| compound | space group | system | method | remark | result | expt. |
|---|---|---|---|---|---|---|
| AgP2 (silver diphosphide) | P2_1/c | (100) in-plane biaxial strain of -1% | DFT-PBEsol | - | lowest zone-centre optic mode frequency (negative when imaginary) 56.00 cm⁻¹; Tr(κL)/3 at room temperature 1.412 W m⁻¹ K⁻¹; average κL at room temperature (isotopically pure) 1.413 W m⁻¹ K⁻¹ | unstrained AgP2 (P21/c): thermal conductivity 1.2 W/(m K) (polycrystal, 295 K, less the electrons' part, lattice part of the measured thermal conductivity) |
| BiInO3 | Pna21 | +1.5% biaxial strain in the (100) plane | DFT-r2SCAN | - | maximum first-shell bond length around oxygen 2.494 Å; strain perpendicular to the (100) plane -1.421 % | - |
| TiPt6Si4 | P-6m2 | - | DFT-r2SCAN | without LO-TO splitting | highest phonon wavenumber at q = 0 (without LO–TO splitting) 472 cm⁻¹ | - |
| BaPt3Si | P4mm | - | r2SCAN, from the Fermi surface | - | ⟨ωp⟩ 3.42 eV | - |